Calculated properties

When SrRh2As2 (I4/mmm) is calculated with r2SCAN, the equilibrium crystal shape (ECS) elongation is 1, the flatness of the equilibrium crystal shape is 1.41, the relative area of the most exposed facet family in the Wulff construction is 51 %, the mean surface energy of the equilibrium morphology is 0.74 J/m^2, the E_f of a 5 nm nanoparticle is -0.776 eV atom⁻¹ and the ECS sphericity is 0.92. We ran r2SCAN on K2SrP2O7 (P21/c) and found that its volume is 15 Å³/atom. Experimentally, K2SrP2O7 (P21/c) has a volume of 15.45 Å³/atom (diffraction). We ran r2SCAN on Y6Au2S (P21/c) and found that its magnetic polarization J is 0.059 T and its spin polarization at the Fermi level is 3 %. We ran r2SCAN on In8TeSeS2 (Pmm2) (1/1 superlattice) and found that its volume is 27 Å³/atom. We ran r2SCAN on substitutional Mg on the Zn site complexed with a vacant Zn site in InGaZnO4 (IGZO) (P2/m) (alloy in an ordered configuration) (remark: the host may rearrange around Mg_Zn–v_Zn(+1); a lower state of Mg_Zn–v_Zn(+1) may be missing; the host may rearrange around Mg_Zn–v_Zn(0)) and found that its metastable charge-state transition level (+/0) referenced to the VBM is 0.13 eV. When TiSn2O4 (P42/mbc) is calculated with r2SCAN, the formation energy relative to the convex hull is 23 meV per atom, the E_coh is 5.43 eV atom⁻¹, the theoretical density is 5.38 g/cc and the formation energy with SOC is -2.197 eV atom⁻¹. When Ba5As3H (P63/mcm) is calculated with r2SCAN+rVV10, the Bader partial charge averaged over Ba sites is 1.26 e, the Bader partial charge averaged over As sites is -1.85 e and the Bader partial charge averaged over H sites is -0.76 e. When Pt3Te2 (C2/m) is calculated with r2SCAN+D4, the shear modulus of elasticity is 25 GPa and the Young's modulus is 65 GPa. When antiperovskite Ti3TlC is calculated with r2SCAN, the CIELAB lightness L* is 76, the CIELAB a* (+ red, − green) is 1, the CIELAB yellow-blue coordinate b* is -8 and the chroma C* is 8. We ran HSE06+SOC on holes in Li3B7O12 (P-1) (remark: The holes are so heavy that they may hop rather than move in bands, which the calculation assumes) and found that its Seebeck coefficient α for a doping density of 1e+18/cm³ at 600 K is 750 μV K⁻¹, its Seebeck coefficient α for a doping density of 1e+19/cm³ at 600 K is 552 μV K⁻¹, its Seebeck coefficient α for a doping density of 1e+20/cm³ at 600 K is 353 μV K⁻¹ and its Seebeck coefficient α for a doping density of 1e+21/cm³ at 600 K is 149 μV K⁻¹. When Hg2Sb3 (P-31m) is calculated with r2SCAN+rVV10, the theoretical density is 7.55 g/cc, the energy above the lowest-energy combination of other phases is 99 meV per atom, the E_coh is 1.88 eV atom⁻¹ and the total density of states (TDOS) at E_F is 0.05 per eV per atom. When TlCrPa2O8 (Cmmm) is calculated with r2SCAN, the formation energy relative to the convex hull is 144 meV per atom, the E_coh is 6.24 eV atom⁻¹, the theoretical density is 8.55 g/cc and the formation energy with SOC is -2.834 eV atom⁻¹. When BaIn2O4 (Pnma) is calculated with r2SCAN shifted to the HSE06 gap, the photon energy at which the direct absorption coefficient reaches 1 μm⁻¹ is 3.63 eV, the computed absorption onset energy minus bandgap is 0.27 eV, the photon energy at which the direct absorption coefficient reaches 10 μm⁻¹ is 4.46 eV, the absorption coefficient at 589 nm from direct transitions is 0.00 per μm and the ideal PCE at 0.5 μm absorber thickness (direct transitions only) is 0.8 %. We ran r2SCAN+rVV10 on Li2C6H4O8S2·2H2O (P-1) and found that its E_f is -1.0 eV atom⁻¹. We ran r2SCAN on potassium Kurrol's salt (KPO3) (P21/c) and found that its shortest P–O bond length is 1.48 Å and its shortest K–O bond length is 2.70 Å. We ran r2SCAN+rVV10 with HSE06 band edges on cubic BeSe(100) on trigonal Te(10-10) and found that its valence band step from Te to BeSe is -0.31 eV and its conduction band step from Te to BeSe is 2.61 eV. We ran r2SCAN with HSE06 band edges on substitutional Si on the Al site in InAlO3 (P63/mmc) (under the most favorable growth conditions for the defect) and found that its formation energy with the Fermi level at midgap is 0.07 eV. We ran r2SCAN on Pd2Pt3Cu2 (C2/m) and found that its bare Drude plasma energy is 4.60 eV, its minimum Drude plasma frequency over polarization directions is 3.62 eV, its localized surface plasmon resonance quality factor −ε_1/ε_2 at 633 nm is 0.85, its solar absorptance of an opaque sample is 25 %, its visible light transmittance of a 10 nm film is 21 % and its hyperbolic spectral bandwidth Δ(ħω) is 0.00 eV. When Sc2MgO (R-3m) is calculated with r2SCAN+rVV10, the computed E_gap is 0.0 eV. When Ba2In4Ga3Sn (P-4m2) is calculated with r2SCAN, the ρλ figure of merit along the worst transport axis is 89.2 ×10⁻¹⁶ Ω m². When elpasolite-type K2LiFeF6 (110) is calculated with r2SCAN, the specific surface energy is 0.5 J/m^2. When LaMgRhSi2 (I-4m2) is calculated with r2SCAN (remark: metallic, and in good metals electrons carry most of the heat), the electronic thermal conductivity from the Wiedemann–Franz law at 300 K is 29 W m-1 K-1, the K/G is 1.73, the v_l is 5.82 km s⁻¹, the transverse sound velocity is 3.32 km s⁻¹, the mean sound velocity v_m is 3.69 km s⁻¹, the Debye temperature (Θ_D) is 413 K and the lower limit of lattice thermal conductivity is 0.98 W m-1 K-1. When Ba3P4 (Fdd2) is calculated with r2SCAN+rVV10, the average on-site harmonic force constant for barium is 74 N/m and the average on-site harmonic force constant for phosphorus is 109 N/m. When K4Fe2O5 (010) (P21/c) (terminated by O over O and KFe, from the bulk band edges) is calculated with r2SCAN+U, the VBM depth below vacuum is 3.9 eV.